Benchmark for Ni3Sn4 (C2/m)

Heat capacity at 300 K. Calculations give 173.6 J/(K mol Ni3Sn4) with r2SCAN. In the lab it is 177 J/(mol K) (heat capacity, 298 K) and 177 J/(mol K) (heat capacity, polycrystal, 295 K, differential scanning calorimetry).

Density. Calculations give 8.71 g/cm³ with r2SCAN, 9.079 g/cm³ with LDA, 8.415 g/cm³ with PBE, 8.839 g/cm³ with PBEsol and 8.82 g/cm³ with r2SCAN+rVV10. Experiment gives 8.64 g/cm³ and 8.65 g/cm³ (298 K).

Shear modulus. Calculations give 44.5 GPa with BEEF-vdW, 50.4 GPa with optB86b-vdW, 55 GPa with PBEsol, 44 GPa with RPBE, 57.3 GPa with r2SCAN+D4, 60.4 GPa with r2SCAN0, 55.4 GPa with PBE0, 55 GPa with HSE06, 55 GPa with r2SCAN, 49.6 GPa with vdW-DF3-opt2, 58.5 GPa with LDA, 62.7 GPa with HSE06+D3, 53.4 GPa with vdW-DF-cx and 47.7 GPa with PBE. In the lab it is 45 GPa.